Calculated properties

## Ca2MgSi2O7 (P-421m)
r²SCAN+D3 results
bulk modulus: 100 GPa
experiment: bulk modulus 93.5 GPa (powder, synchrotron X-ray diffraction)

## Nb₆LiCl₁₉ (Pmma), Cl monovacancy, 2f position, fractional coordinates 0.25, 0.5, 0.58, optimal growth conditions for forming this defect
r²SCAN+rVV10 with HSE06 band edges results
remark: further charges may be stable
formation energy with the Fermi level at midgap: 1.96 eV

## zinc-blende CdS (F-43m), interstitial Mo
DFT-HSE06 results
remark: further charges may be stable
trap level Et − Ev (2+/1+): 1.42 eV
trap depth Ec − Et (2+/1+): 0.69 eV

## Ga₄SiS₈ (F4̄3m)
DFT-HSE06 results
computed smallest valence-to-conduction band separation at the same k-point: 1.49 eV

## BaIn2Sn3 (C2/m)
DFT-r2SCAN results
ρ × λ (worst axis): 27.8 ×10⁻¹⁶ Ω m²

## Fr2Cr3Se6 (C2/m)
DFT-HSE06 results
computed VBM–CBM gap: 0.00 eV

## magnesium indium telluride (I4̄)
HSE06+SOC results
undoped thermopower at 900 K with ∇T along a: -439 μV/K

## Ba2ZnO3 (C2/c), holes
HSE06+SOC results
remark: The holes are so heavy that they may hop rather than move in bands, which the calculation assumes
Seebeck coefficient at 600 K and a carrier concentration of 1e+18 cm⁻³: 833 μV/K
Seebeck coefficient at 600 K and a carrier concentration of 1e+19 cm⁻³: 634 μV/K
Seebeck coefficient at 600 K and a carrier concentration of 1e+20 cm⁻³: 436 μV/K
Seebeck coefficient at 600 K and a carrier concentration of 1e+21 cm⁻³: 241 μV/K

## Zn₂MgSrSi₂ (P3̄m1)
DFT-PBEsol results
computed VBM–CBM gap: 0.00 eV

## TiSc₄O₈ (C2/m), (010)-plane biaxial strain: +1.5%
optB86b-vdW results
computed lowest direct band-gap energy E_dir: 2.979 eV

## trirutile FeNiLiF₆ (P4₂nm)
r²SCAN+U results
mean atomic volume: 10.9 A^3/atom

## CoAgF₃ (C2/m)
r²SCAN+U shifted to the HSE06 gap results
absorption threshold for vertical transitions at α = 1 μm⁻¹: 3.63 eV
computed absorption onset energy minus bandgap: 0.86 eV
absorption threshold for vertical transitions at α = 10 μm⁻¹: 4.96 eV
direct contribution to the absorption coefficient at 589 nm: 0.00 per μm
ideal solar cell efficiency η (thickness L = 0.5 μm, direct absorption): 1.3 %

## calcium chromite (Fd3̄m)
r²SCAN+U results
saturation magnetic polarisation Js: 0.85 T

## VGa₂NaO₆ (C2/c)
DFT-HSE06 results
computed VBM–CBM gap: 4.37 eV

## Cu₂PbNaBr₆ (C2/c)
r²SCAN+U+rVV10 results
magnetization M: 0.00 μ_B/atom

## V3C2P (P63/mmc)
DFT-r2SCAN results
interband contribution to ε2 at 0.5 eV: 75
interband contribution to ε2 at 0.75 eV: 43
interband contribution to ε2 at 1 eV: 24
interband contribution to ε2 at 1.25 eV: 26
interband contribution to ε2 at 1.5 eV: 25
interband contribution to ε2 at 2 eV: 20

## Rb6PtAu5SnSb3 (Pm)
r²SCAN+rVV10 results
largest atomic magnetic moment: 0.27 μB
saturation magnetic polarisation Js: 0.00 T
magnetic energy difference ΔE = E_other − EFM (lowest-energy other order): -53.7 meV per magnetic atom

## Au₂RbCsO₄ (Amm2)
DFT-PBEsol results
bulk modulus: 30 GPa

## La(HSO4)3 (P63)
DFT-r2SCAN results
dNN(H–O): 0.98 angstrom
dNN(S–O): 1.45 angstrom
dNN(La–O): 2.49 angstrom

## Mn₁₇Sc₂C₃ (P1)
DFT-r2SCAN results
formation energy from the elements: -0.06 eV/atom

## In2Al4As3P3 (P3m1), +1.5% biaxial strain in the (0001) plane
DFT-r2SCAN results
electron effective mass m*: 0.37 mₑ

## B-tantala, interstitial Pd atom, growth conditions giving the lowest defect formation energy
r²SCAN with HSE06 band edges results
remark: further charges may be stable
formation energy with the Fermi level at midgap: 2.05 eV

## Ca₂Ge₃O₈ (C2/m)
a hybrid's calculation of manganese's light (HSE06 ΔSCF on r²SCAN+U's structure, scaled to measurement) results
Mn²⁺ emission energy: 2.091 eV

## Si₀.₅₃Al₀.₄₇OxNy glass (N/(N+O) = 0.22)
r²SCAN+rVV10 results
remark: a learned potential made the glass
material density: 2.83 g/cm3

## indium monosulfide (R3m)
DFT-r2SCAN results
remark: signs depend on the cell's orientation
r33 (electronic contribution): 3.16 pm/V
r22 (electronic contribution): 0.70 pm/V
r51 (electronic contribution): 1.37 pm/V
r13 (electronic contribution): 1.55 pm/V

## LiIr(SO4)2 (C2/m)
DFT-r2SCAN results
Vzz(Li): -0.131 ×10²¹ V/m²
absolute value of the nuclear quadrupole coupling constant of lithium: 0.127 MHz
highest NQR transition frequency for Li: 0.063 MHz
Vzz(S): -3.18 ×10²¹ V/m²
sulfur electric field gradient (EFG) asymmetry parameter: 0.24

## CaRbAs (P4/nmm)
r²SCAN and r²SCAN+rVV10 results
high-frequency dielectric constant ε∞: 5.20
phonon contribution to the static permittivity: 5.75
refractive index (RI): 2.28
linear birefringence: 0.128
R (below Eg): 0.152
electronic polarisability: 14.4 Å³ per formula unit

## CuSc₃Ge₃ (C2/m)
DFT-r2SCAN results
G-modulus: 64.8 GPa
elastic modulus (E): 160 GPa
Poisson's ratio (μ): 0.24
D_calc: 5.52 g/cm3
bulk modulus of elasticity: 102 GPa
elastic anisotropy (universal index): 0.10

## Ru₃Ca₂O₈ (C2/m)
DFT-r2SCAN results
formation energy from the elements: -1.84 eV/atom

## Ga₂Zn₃Sc₂ (C2/m)
DFT-r2SCAN results
plasma energy: 4.29 eV
rms Fermi velocity ⟨v_F²⟩^(1/2): 5.50 ×10⁵ m/s
λ × ρ0: 15.3 ×10⁻¹⁶ Ω m²
ωp,min: 3.68 eV
largest principal value of ωp: 4.57 eV
electrical resistivity times electron mean free path (ρ·λ) for transport along the best axis: 13.7 ×10⁻¹⁶ Ω m²

## CuP₄Se₃I (Cmce)
r²SCAN+SOC results
hole-band spin splitting: 0.00 meV
valence-band spin-splitting coefficient α: 0.00 eV Å
SOC-induced conduction-band spin splitting: 0.00 meV
CB spin-splitting coefficient α: 0.00 eV Å

## Zr₂La₂O₅S₂ (I4/mmm), p-type carriers
r²SCAN+SOC results
maximum power factor per unit relaxation time (PF/τ) at 300 K: 6.1 ×10¹⁰ W/(m K² s)
maximum power factor per unit relaxation time (PF/τ) at 600 K: 22 ×10¹⁰ W/(m K² s)
maximum power factor per unit relaxation time (PF/τ) at 900 K: 43 ×10¹⁰ W/(m K² s)